First-principles data

r2SCAN+U gives RuNiLaSrO<sub>6</sub> in Pc an rms displacement of O along the a axis at 298 K of 0.083 Å, an RMS atomic displacement (O, b axis, 298 K) of 0.087 Å and an rms thermal displacement of O atoms parallel to c at 298 K of 0.084 Å.
GGA-PBEsol predicts that CsBr (caesium bromide) in R3m has a calculated E<sub>g</sub>^dir of 4.178 eV. Experimentally, CsBr (Pm-3m) has a band gap of 7.3 eV.
r²SCAN predicts that Sc4Ru3Ir in I4/mmm has an elastic constant C<sub>11</sub> of 244 GPa, an elastic constant C<sub>12</sub> of 136 GPa, an elastic constant C<sub>13</sub> of 98.6 GPa, an elastic constant C<sub>33</sub> of 278 GPa, an elastic constant C<sub>44</sub> of 54.1 GPa and an elastic constant C<sub>66</sub> of 92.8 GPa.
r²SCAN gives delta′-strontium metasilicate a frequency of the most intense Raman mode of 609 1/cm, a percentage contribution of the strongest mode to the total integrated Raman intensity of 16, a Raman scattering efficiency of the most intense mode of 19 ×10⁻⁹ per cm per sr, a spectrally integrated Raman efficiency (all bands) of 120 ×10⁻⁹ per cm per sr and an average electronic contribution to the dielectric constant of 2.83.
r²SCAN gives ZnCo<sub>2</sub>Si in Fm-3m (remark: metallic, and in good metals electrons carry most of the heat) a B/G of 2.12, a longitudinal sound velocity of 6.56 km/s, a transverse wave speed c<sub>T</sub> of 3.53 km/s, a Debye sound velocity v<sub>D</sub> of 3.94 km/s, a θ<sub>Debye</sub> of 530 K and a minimal lattice thermal conductivity (k<sub>min</sub>) of 1.5 W/m·K.
BEEF-vdW predicts that Ga6NP4As in P3m1 has a cell volume per atom of 20.0 Å³/atom.
r2SCAN+rVV10 gives Y<sub>6</sub>GeAs<sub>2</sub>Te<sub>3</sub> in C2/m an absorptive part of the interband relative permittivity at 0.5 eV of 0.53, an absorptive part of the interband relative permittivity at 0.75 eV of 0.32, an absorptive part of the interband relative permittivity at 1 eV of 0.43, an absorptive part of the interband relative permittivity at 1.25 eV of 2.1, an absorptive part of the interband relative permittivity at 1.5 eV of 2.5 and an absorptive part of the interband relative permittivity at 2 eV of 7.6.
r2SCAN+rVV10 predicts that a HgCs<sub>3</sub>Br<sub>5</sub>(001) slab in Pnma (Br termination above Cs) has a γ<sub>surf</sub> of 0.22 J/m^2.